DFT results

compound	symmetry	case	measured	functional	remark	result
NTi	-	+2.4% uniaxial strain parallel to [111]	unstrained NTi (Fm-3m): volume 9.49 Å³/atom (diffraction)	optB88-vdW	-	V/N 9.7 Å3/atom
monoclinic H6K2SiSn	Pm	-	-	r²SCAN+rVV10	-	ΔE_f -0.16 eV/atom
cubic BPbSc3	Pm-3m	-	-	PET-OMAD-S (machine-learned potential)	-	arithmetic mean of the Voigt and Reuss shear moduli 68.40 GPa; VRH Young's modulus 159.7 GPa; elastic stiffness constant C11 191.8 GPa; elastic stiffness constant C12 24.19 GPa; elastic stiffness constant C44 59.70 GPa; ν_VRH 0.168
+0.3% strained GaAs with Si doping of 5 × 10¹⁶ cm⁻³	-	-	-	VASP (PBEsol)	the next with an even envelope	energy splitting to the next level 9.90 meV
tetragonal CN2Ti3	I4/mmm	-	-	GGA-PBEsol	-	computed band gap 0.00 eV
hexagonal Cu5Si7Y6	P-62m	wavelength: 633, thickness: 10	-	GGA-PBEsol	-	smallest principal value of ħω_p 1.88 eV; ω_p,mid/ω_p,max (principal values) 1; 633 nm reflectivity 41 %; Q_LSP (−ε′/ε″) at 633 nm 0.00; CIELAB L* 70; color coordinate a* -1
WTaCuAl5	P4/mmm	-	-	GGA-PBEsol	-	ΔE_f -0.15 eV/atom
monoclinic H4NP	P2_1/c	-	-	r2SCAN meta-GGA	-	ΔE_f -0.15 eV/atom
hexagonal PdSb2Zr6	P-62m	-	-	GGA-PBEsol	-	bulk resistivity at room temperature 46.7 μΩ cm
CsPdF3	I4/mcm	no spin	-	r²SCAN+rVV10	-	V/N 17.0 Å3/atom
tetragonal B2Fe2Th	I4/mmm	-	-	r2SCAN meta-GGA	-	V/N 13.0 Å3/atom
monoclinic Be2H6Mg	C2	-	-	r²SCANh	-	net magnetic moment μ 0.00 μ_B/atom
Li3Sb	Fm-3m	-	volume 17.75 Å³/atom (diffraction)	GGA-PBEsol	-	V/N 17.0 Å3/atom
rhombohedral Br2Ge5In4Se4	R-3m	-	-	r²SCAN+rVV10	-	net magnetic moment μ 0.00 μ_B/atom
orthorhombic AlMgPd	Pnma	wavelength: 633, thickness: 10	-	PBE, from the optical spectrum	-	ħω_p (Drude) 5.78 eV
orthorhombic Br4V	Cmmm	double counting: following, kelvin: 600	-	PBEsol+DMFT at 600 K, paramagnetic	-	computed energy gap of the paramagnetic state from dynamical mean-field theory 0.0 eV; m*/m_DFT from DMFT 3.4; Sommerfeld coefficient γ per formula unit from DMFT 60.8 mJ/(mol K²); largest persistent on-site moment along one axis in the paramagnetic DMFT solution 1.2 μ_B; max. local √⟨m_z²⟩ (DMFT) 1.85 μ_B